DFT results

According to HSE06+D3, H2 S3 Si2 [Pnma, no. 62] has a volume per atom of 18.4 A^3/atom.
At the DFT-PBEsol level, C2 Ti1 Zr2 [P4/mbm, no. 127] shows a volume per atom of 12.6 A^3/atom.
According to DFT (r2SCAN), Tl3BiTe [P21/m] has a volume per atom of 35.6 A^3/atom.
At the DFT (r2SCAN) level, Ag1 In4 Ni1 [P4/mmm, no. 123] (at 6 GPa) shows a volume per atom of 20.2 A^3/atom.
According to DFT (r2SCAN), Al1 Cs2 H6 Rb1 [Fm-3m, no. 225] has a volume per atom of 18.2 A^3/atom.
At the r2SCAN+rVV10 level, C3H5CdCl3N2 [C2/c, no. 15] shows a volume per atom of 13.7 A^3/atom. In experiments on C3H5CdCl3N2 (C2/c), the volume is 14.01 Å³/atom (173 K, diffraction).
According to DFT-PBEsol, In7P5As2 [R3m] has a volume per atom of 26.2 A^3/atom.
At the DFT (r2SCAN) level, Mg2 Sc1 Sr1 [P4/mmm, no. 123] shows a volume per atom of 29.3 A^3/atom.
According to AM05, A15 V3Sn [Pm-3n, no. 223] has a volume per atom of 14.7 A^3/atom. Experiment gives V3Sn (Pm-3n) a volume of 15.44 Å³/atom (diffraction).
At the r2SCAN+rVV10 level, Ag2 Cl6 La1 Tl1 [R3, no. 146] shows a volume per atom of 27.9 A^3/atom.
According to DFT (r2SCAN), Li2 Nb1 S4 V1 [P-6m2, no. 187] has a volume per atom of 15.3 A^3/atom.
At the DFT-PBEsol level, Mg2NiAl [P63/mmc] shows a volume per atom of 16.5 A^3/atom.
According to vdW-DF-cx, Dy4 Ga1 S9 Sb1 [Aea2, no. 41] has a volume per atom of 21.2 A^3/atom. In experiments on it, the volume is 21.73 Å³/atom (293 K, diffraction).
At the r2SCAN+D3(BJ) level, C10H4Br2N4S4 [P2_1/c, no. 14] (at 4 GPa) shows a volume per atom of 12.6 A^3/atom. Experiment gives C10H4Br2N4S4 (P21/c) at ambient pressure a volume of 15.41 Å³/atom (296 K, diffraction).
At the DFT (r2SCAN) level, a random solid solution of (AgxCu1−x)2ZnSnS4 (x = 0.6335) [I-42m, no. 121] shows a volume per atom of 21.7 A^3/atom.
At the DFT (r2SCAN) level, Al2 Ru4 Ti1 W1 [P4/mmm, no. 123] shows a volume per atom of 14.0 A^3/atom.
According to LAK, tetragonal strontium tungsten oxide has a volume per atom of 14.9 A^3/atom.
At the DFT (r2SCAN) level, Ge2 La3 Pt4 [C2/m, no. 12] shows a volume per atom of 22.9 A^3/atom.
At the MACE-MPA-0 (machine-learned potential) level, Ti2Co8NiGa [P3m1] shows a volume per atom of 12.2 A^3/atom.
According to DFT (r2SCAN), As1 Ni1 Se1 [P2_13, no. 198] has a volume per atom of 16.6 A^3/atom. Experimentally, As1 Ni1 Se1 (P213) has a volume of 16.66 Å³/atom (diffraction).
According to DFT-PBEsol, Al5 Co1 Ni4 [P3m1, no. 156] (at 8 GPa) has a volume per atom of 11.9 A^3/atom.
At the DFT (r2SCAN) level, Y6SnP2S3 [C2/m] shows a volume per atom of 23.3 A^3/atom.
According to PET-OMat-S (machine-learned potential), Pt5IrGe3 [Amm2] has a volume per atom of 15.8 A^3/atom.
At the r2SCAN+U+rVV10 level, Br6 Na1 Sc1 V1 [P-31c, no. 163] shows a volume per atom of 27.9 A^3/atom.